Computed values

RbSmO2 [R-3m] by DFT (r2SCAN) => bulk over shear modulus 1.75, longitudinal sound speed 4.86 km/s, transverse sound speed 2.77 km/s, mean sound speed 3.08 km/s, Debye temperature 349 K, minimum lattice thermal conductivity 0.84 W/(m K)
Cu2GeSe2S [Imm2] by DFT (r2SCAN) => bulk over shear modulus 2.39, longitudinal sound speed 4.59 km/s, transverse sound speed 2.38 km/s, mean sound speed 2.66 km/s, Debye temperature 290 K, minimum lattice thermal conductivity 0.70 W/(m K)
Ba4YSn3O12 [Im-3m] by DFT (r2SCAN) (remark: metallic, and in good metals electrons carry most of the heat) => bulk over shear modulus 1.76, longitudinal sound speed 6.18 km/s, transverse sound speed 3.51 km/s, mean sound speed 3.91 km/s, Debye temperature 473 K, minimum lattice thermal conductivity 1.2 W/(m K)
Rh2Ga9 [P21/c] by DFT (r2SCAN) (remark: metallic, and in good metals electrons carry most of the heat) => bulk over shear modulus 1.78, longitudinal sound speed 4.74 km/s, transverse sound speed 2.69 km/s, mean sound speed 2.99 km/s, Debye temperature 351 K, minimum lattice thermal conductivity 0.88 W/(m K); vs expt.: Rh2Ga9 (Rh2Ga9 type, Pc): Debye temperature = 324 K
EuRu4P12 [Im-3] by DFT (r2SCAN) (remark: metallic, and in good metals electrons carry most of the heat) => bulk over shear modulus 1.61, longitudinal sound speed 7.28 km/s, transverse sound speed 4.24 km/s, mean sound speed 4.70 km/s, Debye temperature 562 K, minimum lattice thermal conductivity 1.4 W/(m K)
TaVAl2 [P4/mmm] by DFT (r2SCAN) (remark: metallic, and in good metals electrons carry most of the heat) => bulk over shear modulus 2.26, longitudinal sound speed 5.62 km/s, transverse sound speed 2.97 km/s, mean sound speed 3.31 km/s, Debye temperature 396 K, minimum lattice thermal conductivity 1.0 W/(m K)
La6SbSe3S2 [C2/m] by r2SCAN+rVV10 (remark: metallic, and in good metals electrons carry most of the heat) => bulk over shear modulus 1.93, longitudinal sound speed 4.52 km/s, transverse sound speed 2.50 km/s, mean sound speed 2.79 km/s, Debye temperature 272 K, minimum lattice thermal conductivity 0.57 W/(m K)
Zr4AlSnN2 [P-6m2] by DFT (r2SCAN) (remark: metallic, and in good metals electrons carry most of the heat) => bulk over shear modulus 1.63, longitudinal sound speed 6.43 km/s, transverse sound speed 3.74 km/s, mean sound speed 4.14 km/s, Debye temperature 482 K, minimum lattice thermal conductivity 1.2 W/(m K)
BaPdZn2 [Cmcm] by DFT (r2SCAN) (remark: metallic, and in good metals electrons carry most of the heat) => bulk over shear modulus 2.36, longitudinal sound speed 3.37 km/s, transverse sound speed 1.75 km/s, mean sound speed 1.96 km/s, Debye temperature 204 K, minimum lattice thermal conductivity 0.47 W/(m K)
Lu7YO12 [I212121] by DFT (r2SCAN) => bulk over shear modulus 2.19, longitudinal sound speed 5.39 km/s, transverse sound speed 2.87 km/s, mean sound speed 3.21 km/s, Debye temperature 396 K, minimum lattice thermal conductivity 1.1 W/(m K)
kermesite (Sb2OS2) [P-1] by r2SCAN+rVV10 => bulk over shear modulus 1.27, longitudinal sound speed 3.28 km/s, transverse sound speed 2.03 km/s, mean sound speed 2.24 km/s, Debye temperature 237 K, minimum lattice thermal conductivity 0.52 W/(m K)
BaGe2 [Pnma] by DFT (r2SCAN) => bulk over shear modulus 1.66, longitudinal sound speed 3.36 km/s, transverse sound speed 1.94 km/s, mean sound speed 2.15 km/s, Debye temperature 205 K, minimum lattice thermal conductivity 0.41 W/(m K)
fluorite-type FeSi2 by DFT (r2SCAN) (remark: metallic, and in good metals electrons carry most of the heat) => bulk over shear modulus 4.10, longitudinal sound speed 6.43 km/s, transverse sound speed 2.76 km/s, mean sound speed 3.11 km/s, Debye temperature 395 K, minimum lattice thermal conductivity 1.2 W/(m K); vs expt.: FeSi2 (Cmce): mean speed of sound = 5.663 km/s (average sound velocity), Debye temperature = 630 K (0 K, calorimetric, heat capacity)
MgPtZn3 [P21/m] by DFT (r2SCAN) (remark: metallic, and in good metals electrons carry most of the heat) => bulk over shear modulus 2.18, longitudinal sound speed 4.06 km/s, transverse sound speed 2.16 km/s, mean sound speed 2.42 km/s, Debye temperature 287 K, minimum lattice thermal conductivity 0.74 W/(m K)
SrCoNiSi2 [I-4m2] by DFT (r2SCAN) (remark: metallic, and in good metals electrons carry most of the heat) => bulk over shear modulus 1.21, longitudinal sound speed 5.41 km/s, transverse sound speed 3.39 km/s, mean sound speed 3.73 km/s, Debye temperature 434 K, minimum lattice thermal conductivity 1.0 W/(m K)
Sr6ScCr(BO3)6 [R-3] by r2SCAN+U => bulk over shear modulus 1.83, longitudinal sound speed 6.28 km/s, transverse sound speed 3.53 km/s, mean sound speed 3.93 km/s, Debye temperature 512 K, minimum lattice thermal conductivity 1.4 W/(m K)